First-principles data

| crystal | symmetry | system | theory | volume [Å³ per atom] | experimental value |
|---|---|---|---|---|---|
| B$_3$N$_2$As | I-4m2, #119 | at a pressure of 5 GPa | PET-OMat-S+D3(BJ) (machine-learned potential) | 7.9 | - |
| AuSb2 | Pnnm | - | MS-B86bl | 26.1 | AuSb2 (Fm-3m): volume = 24.57 Å³/atom (diffraction) |
| Rh-Ni compound Rh$_4$Ni | I4/m, #87 | at a pressure of 5 GPa | SG4 | 12.7 | - |
| La2Ag2O5 | C2/m | - | HSE12s | 15.1 | - |
| Co4Pd5 | I4/mmm | - | EAM (force field) | 13.3 | - |
| Cs2NaTi3F12 | R-3m | - | r2SCAN+U | 17.0 | - |
| C$_{32}$H$_{22}$O$_2$ | P-1, #2 | - | r2SCAN+rVV10 | 9.0 | - |
| Cd$_2$SnSiAs$_4$ | I-42m, #121 | - | r2SCAN+rVV10 | 25.7 | - |